At the r²SCAN level, Sc₂ZrCo in No. 62 shows an average QTAIM atomic volume of Sc of 13.6 Å³, an average QTAIM atomic volume of Zr of 25.4 Å³ and an average QTAIM atomic volume of Co of 28.2 Å³.

At the r²SCAN level, V₅Si₄ in No. 92 shows a 3d orbital population per V atom (occupied states) of 4.1, an E_F-referenced center of mass of the occupied V 3d partial DOS of -2.21 eV, a 3p orbital population per Si atom (occupied states) of 3.0 and an E_F-referenced center of mass of the occupied Si 3p partial DOS of -4.12 eV.

According to r2SCAN and HSE06, KO₃ in No. 140 has a static dielectric constant ε_0 of 4.7.

According to HSE06, C15b Laves phase MgCu₄Sn has a lowest zone-center optical phonon frequency (negative if imaginary) of 70.14 1/cm.

According to r²SCAN, NbNiRuZn in I-4m2 has an absorption cross section per unit volume of a small sphere in water from 400 to 700 nm of 9.7 μm²/μm³ and an absorption cross section per unit volume of a small sphere in water from 700 to 1350 nm of 3.6 μm²/μm³.

According to r2SCAN+rVV10, F-43m AlAs(110) on R3m GeTe(11-20) has an ideal work of separation of 0.58 J m⁻², a shortest distance across the interface of 2.50 Å and an interface dipole potential step ΔV of 0.12 eV.

At the r2SCAN with HSE06 band edges level, Al on Sn's site in MgSn(BO3)2 in R-3 (remark: further charges may be stable) shows a ZPL (e⁻ capture at q = 0) of 4.06 eV, a lattice relaxation energy for electron capture by the 0 charge state of 1.35 eV, an average phonon energy for electron capture in charge state 0 of 100 meV, a S (Huang–Rhys, lower bound) for e⁻ capture at q = 0 of 13.5, a classical ΔE_b for nonradiative electron capture at charge 0 of 1.36 eV and a PL peak position for radiative electron capture by the 0 charge state of 2.71 eV.

At the PBEsol level, Lu₄Co₂NiZn in No. 166 (lattice fixed to that of Sc₄Co₂NiZn) shows a c33 of 256.1 GPa, a c44 of 57.30 GPa, a ν_VRH of 0.338, a polycrystalline longitudinal sound velocity of 4.404 km/s, a transverse elastic wave velocity in the polycrystal of 2.180 km/s and a Θ_D (elastic) of 292.2 K.

At the r²SCAN level, ScZrMn₄ in No. 216 shows a net magnetization of 0.00 Bohr magnetons per atom.

According to WC, NiGe in No. 198 has an average volume per atom of 12.7 Å³/atom. Measurements on NiGe (Pnma) find a volume of 13.40 Å³/atom (diffraction).

According to r2SCAN+rVV10, Cs₂Bi₂ZnS₅ in No. 62 has an energy above the convex hull of 0.0 meV atom⁻¹, an E_coh per atom of 3.33 eV atom⁻¹, a theoretical density of 5.14 g/cm^3 and a heat of formation with spin-orbit effects included of -0.887 eV atom⁻¹.

At the HSE06 level, YBiZrO₅ in No. 160 shows a computed VBM–CBM gap of 4.23 eV.

At the LDA level, WNbS₂Se₂ in No. 187 shows a formation energy from the elements of -0.91 eV atom⁻¹.

According to r²SCAN, Nd₂O₂(O₂) in No. 12 (remark: 4f moments left out) has a net magnetization of 0.00 Bohr magnetons per atom.

According to r2SCAN+rVV10, Sr2LaInSe5 in Cmc21 has a valence-band separation E_v1 − E_v2 of 0.00 eV.

At the r2SCAN+U level, RbKCrO₃ in No. 2 shows a magnetic ordering temperature in the mean-field approximation of 128 K, a Weiss temperature θ_W of 128 K and a magnon band width of 66 meV.

According to PBEsol, K₂HfCl₂I₄ in No. 12 (uniaxial strain ε = +1.2% along [001]) has a computed VBM–CBM gap of 2.05 eV.

At the r²SCAN level, Ca₂GeSe₄ in No. 40 shows an average volume per atom of 26.7 Å³/atom.

According to PBEsol, Cd₂HgMg₂S₅ in No. 160 has a lowest zone-center optical phonon frequency (negative if imaginary) of 25.37 1/cm.

According to r2SCAN+rVV10, LiScGeSe₃ in No. 11 has a shortest Ge–Se distance of 2.52 Å, a shortest Sc–Se distance of 2.69 Å and a shortest Li–Se distance of 2.70 Å.

According to r²SCAN, Y₂VMoSi₂C in No. 8 has an imaginary part of the interband dielectric function at 3 eV of 13 and an imaginary part of the interband dielectric function at 5 eV of 9.0.

At the r2SCAN with HSE06 band edges level, Co at the Li position in cation-ordered rock-salt Li₃NbO₄ (remark: further charges may be stable) shows a charge-state transition level (0/+) referenced to the VBM of 3.60 eV and a charge-state transition level (0/+) under the CBM of 1.91 eV.

According to r2SCAN+rVV10 with HSE06 band edges, an In-on-Bi antisite defect in BiInS₃ in No. 11 (at the defect's most favorable μ limit) (remark: further charges may be stable) has a formation energy ΔE_f with the Fermi level at the center of the bandgap of 0.16 eV.

At the SevenNet-l3i5 (machine-learned potential) level, Cd₄HgZnTe₆ in No. 156 shows an average volume per atom of 35.4 Å³/atom.